Simulation summary

r²SCAN run on AgCuCrO3 (Pnna) finished: largest spin moment on one atom = 2.820 μB
GGA-PBEsol run on tetragonal gadolinium nickel silicide (GdNiSi) (P4/nmm), (1 0 0)-oriented surface, thickness t = 8.0 Å finished: largest spin moment on one atom = 6.869 μB
GGA-PBE run on CrBr3, sheet finished: largest spin moment on one atom = 2.738 μB
GGA-PBE run on double perovskite strontium nickel tungstate (I4/m) (remark: not the ground state) finished: largest spin moment on one atom = 1.583 μB [experiment: ordered moment = 1.9 μB (tetragonal B-site ordered double perovskite, for Ni, 1.5 K, neutron powder diffraction)]
WC run on rhombohedral iron(III) fluoride finished: largest spin moment on one atom = 3.822 μB [experiment: ordered moment = 4.45 μB (rhombohedral, for Fe, neutron diffraction)]
GGA-PBEsol run on triphylite (LFP), uniaxial strain ε = +1.5% along [100] (remark: not the ground state) finished: largest spin moment on one atom = 3.585 μB, energy relative to the unstrained cell = 0.609 meV/atom, uniaxial stress, positive in tension = 1.579 GPa [experiment: unstrained LiFePO4 (Pnma): ordered moment = 4.09 μB (for Fe)]